First-principles data

At the DFT-r2SCAN level, trihafnium tetranitride (R-3m, #166) shows a pressure coefficient of the band gap dE_g/dP of -10.0 meV/GPa, a theoretical band gap volume deformation potential of 2.18 eV, a theoretical derivative of the smallest direct gap with respect to ln V of 3.19 eV and a B of 219 GPa. When Hf3N4 (I-43d) is measured, the bulk modulus is 227 GPa (powder, compression measurements).
According to evGW0@r2SCAN, K3AgCl4 (Cmmm, #65) has a theoretical min. direct gap of 5.990 eV.
At the r2SCAN + SOC level, Sc2HfS5 (Cmcm, #63) shows an intrinsic electrical conductivity divided by the relaxation time at 900 K of 0.00017 ×10¹⁸ per Ω m s.
At the DFT-r2SCAN level, SmAgSi (P-62m, #189) shows an ε_2^inter(3 eV) of 18 and an ε_2^inter(5 eV) of 7.1.
At the r2SCAN+rVV10 level, P63/mmc Ti(10-11) on Fd-3m Ge(100) (remark: this method failed a lab check: work of separation) shows an interface separation energy of 3.18 J/m^2.
At the r2SCAN with HSE06 band edges level, nickel on the copper site in Cu2SiSe3 (Cc, #9) (site 4a: 0.01 0.25 0.5) shows a (+/0) thermodynamic transition level above the valence band edge of 0.55 eV, a (+/0) thermodynamic transition level below the conduction band edge of 0.84 eV, a (0/-) thermodynamic transition level above the valence band edge of 1.29 eV and a (0/-) thermodynamic transition level below the conduction band edge of 0.11 eV.
At the DFT-PBEsol level, a neutral germanium-on-gold antisite defect (5-fold site) in Sr2Au3Sn4Ge (P-4m2, #115) (30-site supercell) shows a density of electronic states g(E) within roughly 0.4 eV on either side of the Fermi level of 0.347 states/eV per atom.
At the r2SCAN+rVV10 with HSE06 band edges level, cubic magnesium germanide (111)/rhombohedral magnesium titanate (0001) shows a valence-band edge of the film above that of the substrate of 4.67 eV and a conduction-band edge of the film above that of the substrate of -0.17 eV.
At the evGW0@r2SCAN level, Mg2CdZnO4 (P-4m2, #115) shows a theoretical min. direct gap of 3.430 eV.
According to DFT-r2SCAN, ZrCu2Al5 (I4/mmm, #139) has a L* of 79, a CIE a* of -1, a CIELAB yellow-blue coordinate b* of 1 and a CIE 1976 a,b chroma of 1.
At the DFT-r2SCAN level, Fe3RhIr12 (P4/mmm, #123) shows a magnetic moment of 0.00 μB/atom.
According to DFT-r2SCAN, Mg2ZrTaN4 (P2/m, #10) has an incompressibility of 211 GPa.
According to DFT-r2SCAN, LaMg3In4 (P4/mmm, #123) has an In-site V_zz of -4.04 ×10²¹ V/m², an asymmetry parameter η of the In EFG tensor of 0.93, an abs(C_Q) for In of 75.4 MHz and an In NQR frequency ν_NQR (highest line) of 11.7 MHz.
According to DFT-r2SCAN, La6CoRh (R-3, #148) has a La-5d N(E_F) per eV per La atom of 0.92, a La-4f N(E_F) per eV per La atom of 0.094, a Co-3d N(E_F) per eV per Co atom of 0.32 and a Rh-4d N(E_F) per eV per Rh atom of 0.18.
According to DFT-HSE06, BaLa2Zn2 (Cmmm, #65) has a density of electronic states g(E) within roughly 0.2 eV on either side of the Fermi level of 1.166 states/eV per atom, an arithmetic mean of the Voigt and Reuss shear moduli of 10.89 GPa, a Young's modulus E in the Hill approximation of 27.09 GPa, a Poisson's ratio (Voigt–Reuss–Hill average) of 0.244, a polycrystalline P-wave velocity of 2.472 km/s and a transverse sound velocity v_t of the polycrystalline aggregate of 1.439 km/s.
At the DFT-r2SCAN level, CsNO3 (P31) shows a u_rms of Cs along c at 298 K of 0.158 Å, an rms displacement of Cs perpendicular to c at 298 K of 0.160 Å, a u_rms of N along c at 298 K of 0.148 Å, an rms displacement of N perpendicular to c at 298 K of 0.148 Å, a u_rms of O along c at 298 K of 0.198 Å and an rms displacement of O perpendicular to c at 298 K of 0.202 Å.